compound & space group & system & theory & theoretical band gap E$_{g}$ [eV] & measured \\
\hline
Sc$_{2}$Lu$_{4}$C$_{3}$S$_{3}$ & C2/c, no. 15 & - & r2SCAN & 0.08 & - \\
BiHg$_{6}$Ag$_{2}$SbO$_{12}$ & R-3, no. 148 & - & GW (G0W0@r2SCAN) & 1.70 & - \\
Ga2Al2TeSe5 & P1 & - & sX-LDA & 1.50 & - \\
Pu$_{2}$CaSe$_{4}$ & I-42d, no. 122 & - & HSE06 & 2.13 & - \\
bismuth manganese oxynitrate & P312, no. 149 & - & r2SCAN+U+rVV10 & 1.58 & - \\
Fe$_{3}$Co & R-3m, no. 166 & - & PBEsol & 0.00 & - \\
Al2PtPd & P4/mmm & - & HSE12s & 0.00 & - \\
LaTlO$_{2}$ & R-3m, no. 166 & - & HSE06 & 2.82 & - \\
β-ErH2 & Fm-3m & +2% biaxial strain in the (110) plane & PBEsol+SOC & 0.00 & - \\
ordered In$_{0.75}$Ga$_{0.25}$As & Pmm2, no. 25 & - & PBEsol & 0.00 & In0.75Ga0.25As (alloy, F-43m): band gap 0.57 eV (13 K, photoluminescence) \\
TaSrSbO$_{6}$ & P312, no. 149 & - & DD-r2SCANH & 5.93 & - \\
C8H12ClN3O3S & P21 & - & HSE06 & 4.07 & - \\